First-principles data

half-Heusler TiNiSi, temperature: 300
functional: PET-OMAD, anharmonic (SCPH), at 300 K (on a structure that the potential relaxed and DFT didn't)
volume at 300 K from SCPH with a machine-learned potential: 14.16 Å3/atom
vibrational entropy at 300 K from SCPH with a machine-learning potential: 65.4 J/(mol K)
measured: TiNiSi (Pnma): volume = 13.19 Å³/atom (diffraction)

2H delafossite copper indium oxide (CuInO2)
functional: PET-OMAD-S (machine-learned potential)
entropy at 298.15 K: 100.64 J/(mol K)